Measured properties

Experiment gives EuFI (PbFCl type, P4/nmm, 6 atoms per cell) a cell volume of 157.6 Å³.

Experiment gives ZnSe (hexagonal, P63mc, 4 atoms per cell) a cell volume of 90.62 Å³.

Experiment gives MnPt5P (layered tetragonal, P4/mmm, Z = 1, 296 K, single crystal X-ray diffraction) a cell volume of 104.8 Å³.

Experiment gives K3NaFeCl6 (R-3c, hexagonal axes, 66 atoms per cell, diffraction) a cell volume of 1734 Å³.

Experiment gives C2H7O4N4SCl (P-1, 38 atoms per cell, 295 K, diffraction) a cell volume of 419.6 Å³.

Experiments find that C6H2NS (P-1, 40 atoms per cell, 150 K, diffraction) has a cell volume of 498.6 Å³.

Experiment gives BaNd2ZnO5 (I4/mcm, 36 atoms per cell, 300 K, neutron and synchrotron X-ray powder diffraction) a cell volume of 528 Å³.

Experiments find that K2Al2Sb3 (P21/c, 56 atoms per cell, 293 K, diffraction) has a cell volume of 1771 Å³.

Experiments find that ZrC (face-centred cubic, Fm-3m, Z = 4) has a cell volume of 103.7 Å³.

Experiment gives ErNiO3 (P21/c, Z = 4, diffraction) a cell volume of 210.5 Å³.

Experiments find that In2Te3 (α, ordered sphalerite type, F-43m, 180 atoms per cell) has a cell volume of 6230 Å³.

Experiment gives Nd2InGe2 (P4/mbm, 10 atoms per cell, X-ray diffraction) a cell volume of 243 Å³.

Experiments find that SnWO4 (Pnna, Z = 4, diffraction) has a cell volume of 327.6 Å³.